First-principles data

| Compound | Symmetry | System | Theory | Remark | Result | lab value |
|---|---|---|---|---|---|---|
| triclinic C14H12N4 | #2 | - | r2SCAN+rVV10 | - | electron effective mass at 19° from the normal to the ab plane 2.6 m₀; electron effective mass at 18° from the a axis 4.8 m₀ | - |
| rhombohedral Ga4InPAs4 | #160 | (11-20) face, 4.0 Å film | PBEsol | - | surface electron affinity χ 3.73 eV | - |
| tetragonal TiRb2Cl4Br2 | #139 | - | r2SCAN+rVV10+SOC | doubtful: it includes the strain energy of another functional's geometry | ΔEf -2.10 eV per atom | - |
| Ti5Se4(100)/copper tantalum telluride (110) | - | - | r2SCAN+rVV10 | - | shortest film–substrate distance 2.52 Å; interface dipole Δ -1.03 eV | - |
| hexagonal Al3Zn2Ca | #191 | - | r2SCAN | - | elastic tensor component C11 109 GPa; elastic tensor component C12 42.9 GPa; elastic tensor component C13 43.8 GPa; elastic tensor component C33 144 GPa; elastic tensor component C44 26.2 GPa | - |
| corundum (aluminum(III) oxide) | - | - | PBE0 | - | atomic volume 8.5 Å³ per atom | volume 8.53 Å³/atom (diffraction) |
| zirconium monosulfide (001)/gallium(II) sulfide (0001) | - | - | r2SCAN+rVV10 | this method failed a lab check: work of separation | separation work 0.326 J/m^2 | - |
| tetragonal GaKGeS4 | #82 | on the lattice of KGaSnS4 | r2SCAN+D3(BJ) | - | static dielectric constant 7.6 | - |
| rhombohedral Li2KP | #160 | - | LDA | doubtful | harmonic mean of the directional hole effective masses 0.585 m₀ | - |
| hexagonal BaGeTeO6 | #188 | Vac_Te | r2SCAN with HSE06 band edges | - | N_unpaired (q = +1) 3; N_unpaired (q = 0) 0.00; N_unpaired (q = -1) 1; N_unpaired (q = -2) 0.00; N_unpaired (q = -3) 1; N_unpaired (q = -4) 0.00 | - |
| monoclinic TiSi39C40 | #6 | (010) face | r2SCAN | on the SiC side of (010), C nearest to Si, H to C | r2SCAN CH4(g) dissociative chemisorption barrier 0.37 eV; DFT-r2SCAN reaction barrier for CH4 dissociation from the adsorbed molecular precursor 0.47 eV; energy of the CH4 dissociation transition state with the r2SCAN functional 0.37 eV | - |
| triclinic HfGe16Si15S48 | #1 | - | HSE06 | - | calculated Eg^SOC 2.91 eV | - |
| orthorhombic RhCo5Sc6 | #65 | - | r2SCAN | - | atomic volume 15.7 Å³ per atom | - |
| tetragonal Sc4Cu3Ba3O12 | #140 | - | r2SCAN | - | bulk modulus B 134 GPa | - |
| cubic GaAlTi6C2 | #225 | - | r2SCAN | - | density ρ 4.703 g/cm^3; mean nearest-neighbour distance 2.253 Å; unit cell dimension a 8.321 Å; avg. distance from Al to its 12 NNs 2.942 Å; avg. distance from Ga to its 12 NNs 2.942 Å | - |
| rhombohedral AlPtNiLa | #160 | - | r2SCAN | - | bulk modulus B 97 GPa | - |
| monoclinic potassium hafnium fluoride | #15 | - | r2SCAN | - | maximum polar LO phonon wavenumber 549 1/cm | - |
| trigonal WVSe3Te | #156 | on the lattice of NbWSe3Te | r2SCAN+D3(BJ)-ATM | - | largest single-site spin moment (m_max) 1.113 μB | - |
| tetragonal WZn2MgN4 | #121 | at 600 K | r2SCAN | - | frequency at which the normalised accumulated lattice thermal conductivity reaches 50% 68 1/cm; frequency at which the normalised accumulated lattice thermal conductivity reaches 90% 116 1/cm | - |
| amorphous La46Si35Ti19 oxide | - | - | r2SCAN+rVV10 | a learned potential made the glass; this method failed its lab check; its conductivities tend to be low | κAF at 600 K 0.771 W/m-K | - |
| nickel | - | no spin | r2SCAN | - | atomic volume 10.4 Å³ per atom | Ni (Fm-3m): volume 10.94 Å³/atom (293 K, diffraction) |
| orthorhombic Al2TiIn3Sb6 | #25 | - | optB88-vdW | doubtful: it includes the strain energy of another functional's geometry | ΔEf -0.06 eV per atom | - |
| monoclinic Pt2Sc2GeSi3 | #8 | - | r2SCAN | - | bare Drude plasma energy 3.13 eV; smallest principal value of unscreened ħω_p 3.02 eV; ħω of the lowest plasmon 18.44 eV; solar energy absorption of an opaque layer 46 %; luminous transmittance of a 10 nm thick film 19 %; hyperbolic spectral bandwidth Δ(ħω) 0.00 eV | - |
| monoclinic InLi4AsO6 | #5 | In_As | r2SCAN with HSE06 band edges | - | N_unpaired (q = +2) 0.00; N_unpaired (q = -1) 1; N_unpaired (q = -2) 0.00 | - |